Simulation summary

## trigonal ZrGa2Ba3O8 (P-3m1, #164)
DFT (r2SCAN) results
effective mass of electrons: 0.81 m_0

## trigonal Au2YCaGe2 (P-3m1, #164)
HSEsol results
frequency of the lowest Γ-point optical mode (negative values denote imaginary frequencies): -48.93 1/cm

## pyrochlore Mn2Er2O7, evaluated at temperature T = 600 K
r2SCAN+U results
median free path ℓ of the phonons that carry heat: 20 nm
median group velocity of heat-carrying phonons: 3.5 km/s
median lifetime of heat-carrying phonons: 5.6 ps

## tetragonal PuLaO2I2 (P4mm, #99)
r2SCAN+rVV10 shifted to the HSE06 gap results
refractive index in the long-wavelength limit: 2.06
high-frequency dielectric constant: 4.23
refractive index at a wavelength of 589 nm: 2.11
birefringence in the long-wavelength limit: 0.091
Δn(589 nm): 0.113
V-number: 22

## monoclinic RuCrCuO6 (Cc, #9)
r2SCAN+U results
magnetization M: 0.00 μB/atom

## YbRh (Pm-3m)
DFT (r2SCAN) results
rigidity modulus: 41.9 GPa
elastic modulus (E): 111 GPa
lateral contraction ratio ν: 0.33
mass density: 12.1 g/cm^3
bulk modulus: 109 GPa
Ranganathan–Ostoja-Starzewski anisotropy index: 0.00

## rock-salt SnSe (Fm-3m), -4.5% uniaxial strain along [111]
Hartree-Fock+SOC results
cell volume per atom: 30.7 Å3/atom
lab value: unstrained SnSe (Fm-3m): volume = 27.27 Å³/atom (diffraction)

## tetragonal TiSc4N4 (I4/m, #87), (310) surface plane
DFT (r2SCAN) results
E_surf: 1.46 J m-2